[PET-OMat-S (machine-learned potential)] Au (No. 225), neutral vacancy (V_Au), 27-atom supercell, referenced to the pure elements: formation energy = 0.2 eV [experimental value: Au (Fm-3m): vacancy formation energy 0.94 eV (monovacancy formation enthalpy, quenching)]
[r2SCAN+rVV10] SrCaS2 (No. 186): net spin moment = 0.0 μB/atom
[PET-OMat-S (machine-learned potential)] WTi4C5 (No. 166), +3.6% [0001] uniaxial strain: elastic strain energy = 16.13 meV per atom, uniaxial stress (tension positive) = 14.19 GPa
[r²SCAN] TiMn2Fe4Al4Si2 (Immm): volumetric mass density = 5.34 g cm⁻³, E_coh per atom = 4.45 eV/atom, total DOS at the Fermi energy = 0.425 per eV per atom
[r²SCAN] Ti2ZnC (No. 194): average volume per atom = 14 A^3/atom
[r²SCAN] Ac2MgTiO6 (No. 11): net spin moment = 0.0 μB/atom
[r²SCAN] Au8PbSi (No. 111): average volume per atom = 20 A^3/atom
[r²SCAN] RbNbF6 (R-3): calculated minimum direct band gap = 6.19 eV
[PBE] SiSn (No. 25) (remark: without LO-TO splitting): highest-frequency Γ mode without LO–TO splitting = 377 1/cm
[r²SCAN] PuOF (P4/nmm): maximum atomic magnetic moment μ_max = 4.37 μB, saturation magnetisation μ_0M_s = 0.00 T, energy by which FM order is favored over the best competing order = -60 meV per magnetic atom
[PBEsol+DMFT at 600 K with J = 0.45 eV, paramagnetic] La2NiAlO6 (No. 12), j: 0.45, double counting: following, kelvin: 600: DMFT bandgap Eg in the PM phase = 0.4 eV, largest long-lived local moment along one axis in paramagnetic DMFT = 0.9 μB, maximum DMFT instantaneous local moment √⟨m_z²⟩ = 1.25 μB
[r²SCAN] ScRe3B4 (No. 176), non-spin-polarized: average volume per atom = 11 A^3/atom
[r²SCAN] MoTi2N3 (No. 139): compression modulus = 313 GPa
[PBEsol] rock-salt NaBr, P = 1.5 GPa: average volume per atom = 24 A^3/atom [experimental value: NaBr (Fm-3m) at ambient pressure: volume 26.64 Å³/atom (diffraction)]
[PET-OMAD-S (machine-learned potential)] TiWAlC (P-6m2): lowest ω_opt(Γ) (< 0 if imaginary) = 67.68 1/cm
[r²SCAN] LiSc2Rh (No. 225): net spin moment = 0.0 μB/atom
[HSE06] Cs2ThCl6 (No. 225): calculated electronic band gap = 6.4 eV
[r2SCAN+rVV10] BiBr (No. 194): formation energy = -0.3 eV/atom
[rev-vdW-DF2] Ge2SbScSe5, ultrathin sheet, 2L, parallel, top-layer Se over bottom-layer Sb (remark: doubtful): workfunction = 4.3 eV
[PBEsol] Ga2AsN (P-4m2) (remark: without LO-TO splitting): highest-frequency Γ mode without LO–TO splitting = 455 1/cm
[PBE] NaCl-type SrSe, P = 4 GPa: calculated electronic band gap = 2.1 eV [experimental value: SrSe (NaCl structure, Fm-3m) at ambient pressure: band gap 3.81 eV (2 K, indirect, X-Gamma)]
[LDA] MgAg2In (Fm-3m): calculated electronic band gap = 0.0 eV
[PBEsol] ZnHg3Se4 (No. 215): G_Hill = 16.69 GPa, Hill-averaged Young's modulus = 45.44 GPa, ω_max(Γ) of the simulation cell = 195.8 1/cm, ΔH_mix relative to ZnSe (F-43m) and HgSe (F-43m) = 11.17 meV per atom, Poisson's ratio νH in the Hill approximation = 0.361, longitudinal wave speed cL in a polycrystal = 3.198 km s⁻¹
[PET-OMAD-S (machine-learned potential)] CaF2 (No. 225), P = 16 GPa (remark: without LO-TO splitting): highest-frequency Γ mode without LO–TO splitting = 395 1/cm [experimental value: CaF2 (fluorite, Fm-3m) at ambient pressure: highest zone-centre phonon 323 cm⁻¹ (single crystal, 300 K, Raman spectroscopy)]